Within r2SCAN+rVV10, CdPd3P16F48 [F-43m] is found to have a mean atomic volume of 16 Å3/atom.

Within DFT (r2SCAN), Ir2Al8Ge [C2/m] is found to have a mean atomic volume of 16 Å3/atom.

Within DFT (r2SCAN), Nb3VP4 [P3m1] is found to have a mean atomic volume of 16 Å3/atom.

Th2BeSiC [P21/m] was studied in DFT (r2SCAN), where its mean atomic volume equals 20 Å3/atom.

When Al4SiC4 (P63mc) is measured, the volume is 11.20 Å³/atom (298 K, diffraction). Within hybrid DFT (HSE06), Al4SiC4 [Pnma] is found to have a mean atomic volume of 11 Å3/atom.

Zr4ZnInN2 [P-6m2] was studied in SevenNet-0 (machine-learned potential), where its mean atomic volume equals 17 Å3/atom.

Within PET-OMAD-S (machine-learned potential), Sc4AsTe4 [C2/m] is found to have a mean atomic volume of 25 Å3/atom.

Within r2SCAN+rVV10, K2SrZrSe4 [P2/m] is found to have a mean atomic volume of 29 Å3/atom.

Ba5Sb2O9(O2) [C2/c] was studied in DFT (r2SCAN), where its mean atomic volume equals 16 Å3/atom.

CuGa5S8 [P-42m] was studied in DFT (r2SCAN), where its mean atomic volume equals 21 Å3/atom.

CsPtUO6 [Imma] was studied in DFT (r2SCAN), where its mean atomic volume equals 17 Å3/atom.

Rb3Y2ZrS6 [C2/m] was studied in r2SCAN+rVV10, where its mean atomic volume equals 26 Å3/atom.

Within PET-OMat-S (machine-learned potential), HfNb2TaC4 [P2/m] is found to have a mean atomic volume of 12 Å3/atom.

Sc3Cu2In4 [C2/m] was studied in DFT (r2SCAN), where its mean atomic volume equals 20 Å3/atom.

HfTa3C4 [R-3m] was studied in DFT (r2SCAN), where its mean atomic volume equals 11 Å3/atom.

Within DFT (r2SCAN), CePdSbH [P3m1] is found to have a mean atomic volume of 19 Å3/atom.

Within DFT (r2SCAN), BaSc2Ge3O10 [P21/m] is found to have a mean atomic volume of 13 Å3/atom.

ScHf6N8 [Fm-3m] was studied in DFT (r2SCAN), where its mean atomic volume equals 12 Å3/atom.

Hf2SeS2 [Immm] was studied in DFT (r2SCAN), where its mean atomic volume equals 21 Å3/atom.

In experiments on unstrained LiH (Fm-3m), the volume is 8.45 Å³/atom (diffraction). Within hybrid DFT (HSE06), LiH [R3m] (-3% equibiaxial strain in (0001)) is found to have a mean atomic volume of 8 Å3/atom.

Pb4HgSe5 [R-3m] was studied in DFT (PBEsol), where its mean atomic volume equals 27 Å3/atom.

In experiments on BaHgS2 (Pmc21), the volume is 27.86 Å³/atom (296 K, diffraction). Within r2SCAN0, BaHgS2 [Pmc21] is found to have a mean atomic volume of 28 Å3/atom.

Within DFT (r2SCAN), FeRu2Rh9 [P4/mmm] is found to have a mean atomic volume of 14 Å3/atom.

Within r2SCAN+rVV10, NaRuCl5 [C2/c] is found to have a mean atomic volume of 23 Å3/atom.